Calculated properties

According to vdW-DF-cx, rhombohedral Cd3O(OH)4 in R-3m has a formation enthalpy of -1.06 eV atom⁻¹. According to VASP (PBEsol), zinc-doped CuGaSe2 with a dopant concentration of 10^16 cm⁻³, annealed at 400 °C after growth at 950 °C, an anion share of 1, a copper share of 1 and a hydrogen partial pressure of 10^−2 bar has an acceptor ionization energy EA of 0.0408 eV and a supersaturation expressed as a chemical potential difference of -1.45 eV. At the r2SCAN level, KRhF4 in C2/c shows a ρ of 4.26 g/cc and a cohesive energy Ec of 3.90 eV atom⁻¹. At the LAK level, zinc-blende AlAs in F-43m (+3% [001] uniaxial strain) (remark: without LO-TO splitting) shows a highest Γ-point phonon frequency of 359 1/cm. Measurements on unstrained AlAs (zinc blende, F-43m) find a highest zone-centre phonon of 363 cm⁻¹ (Raman). According to DD-RSH-CAM with spin-orbit coupling, rhombohedral Fr3AlCl6 in R-3c has a theoretical energy band gap of 7.89 eV. According to PBE, tetragonal Pu2MgRu in P4/mmm has a V/N of 23.1 Å³/atom. At the r2SCAN level, tetragonal Sr2ScSn2 in P4/mbm shows a ρ of 4.70 g/cc, a ΔE vs. competing phases of 105 meV/atom and a cohesive energy Ec of 3.49 eV atom⁻¹. At the PBE level, Ruddlesden-Popper Sr3Mn2O7 shows a ρ of 5.47 g/cc, a ΔE vs. competing phases of 21 meV/atom and a cohesive energy Ec of 5.25 eV atom⁻¹. At the r2SCAN level, cubic CsMn2F6 in Fd-3m shows a ρ of 4.02 g/cc, a ΔE vs. competing phases of -25 meV/atom, a cohesive energy Ec of 4.37 eV atom⁻¹ and a N(EF) of 0.19 per eV per atom. At the PBE level, NbMoRuCo in Pmmm (+0.5% biaxial strain in the (100) plane) shows a theoretical energy band gap of 0.00 eV. According to PET-OMAD-S (machine-learned potential), trigonal Rb2PtC2 in P-3m1 (using the Cs2PtC2 cell parameters) has a lowest zone-centre optic mode frequency (negative when imaginary) of 26.14 1/cm. According to r2SCAN, monoclinic NaScAs2O7 in C2 has a ρ of 3.81 g/cc, a ΔE vs. competing phases of -23 meV/atom and a cohesive energy Ec of 4.91 eV atom⁻¹. At the GLLB-SC level, K3AuO in Pm-3m (remark: doubtful) shows a reciprocal of the direction-averaged inverse hole effective mass of 2.555 mₑ. According to PBEsol, tetragonal KNi2Se2 in I4/mmm has a ρ of 5.44 g/cc and a N(EF) of 1.03 per eV per atom. At the PBEsol level, tetragonal SrAl4 in I4/mmm shows a V/N of 21.8 Å³/atom. According to r2SCAN, monoclinic CaLuO(BO3) in P2_1/m has a ρ of 5.43 g/cc, a ΔE vs. competing phases of 74 meV/atom and a cohesive energy Ec of 6.72 eV atom⁻¹. According to WC, cubic Ag2PtCl6 in Fm-3m has a V/N of 22.0 Å³/atom. According to r2SCAN, hexagonal Rh5Ir4B in P-6m2 has a formation enthalpy of -0.07 eV atom⁻¹. At the r2SCAN+rVV10, averaged at 300 K level, rhombohedral Ba3Pb5S8 in R-3m shows an avg. mh* of 0.22 mₑ. At the r2SCAN+rVV10 level, cubic Tl2TeCl6 in Fm-3m shows an effective mass of electrons of 0.54 mₑ. According to SevenNet-l3i5+D3(BJ) (machine-learned potential), a sheet of Cd2AsBr (two layers, parallel, Cd over Cd) has a binding energy per unit area between the two layers of 0.267 J/m2. At the HSE06 level, trigonal LiCaLaCl6 in P3 shows a theoretical Eg (direct) of 6.00 eV. According to PBE, C substituting for N in Hf3AlN in Cmcm (1 in 6) has an average DOS within approximately ±0.4 eV of the Fermi level of 0.497 states/eV per atom. According to PBE+D3(BJ), a two-dimensional (2D) nanosheet of 3R-MoSSe (3L) has a cleaving energy of 0.64 J/m2. At the BEEF-vdW level, rhombohedral PbInBr3 in R-3 shows a formation enthalpy of -0.90 eV atom⁻¹. According to HSE06@PBE, AlInGa2S6 in R3 (remark: doubtful: the step to a band edge, which was taken from another method's bands, may not hold here) has a theoretical energy band gap of 1.86 eV. According to PBEsol, TiNi2Sn in Fm-3m has a bulk modulus K of 174 GPa. According to PBE, tetragonal Mo2B in I4/m (ISPIN = 1) has a ρ of 9.16 g/cc, a cohesive energy Ec of 6.62 eV atom⁻¹ and a N(EF) of 0.75 per eV per atom. When Mo2B (I4/mcm) is measured, the density is 9.3 g/cm³. According to PBE, monoclinic TbPd5In4 in C2/m has a ρ of 10.20 g/cc, a ΔE vs. competing phases of 23 meV/atom and a N(EF) of 0.34 per eV per atom. According to LDA, a two-dimensional (2D) nanosheet of SnSe2 (bilayer, one layer rotated by 180°, Se directly above Se) has a binding energy per unit area between the two layers of 0.075 J/m2. At the MACE-MPA-0 (machine-learned potential) level, tetragonal HfZr2CN2 in I4mm shows a bulk modulus K of 261 GPa. At the r2SCAN+U level, KMnF5 in Immm shows a formation enthalpy of -2.71 eV atom⁻¹.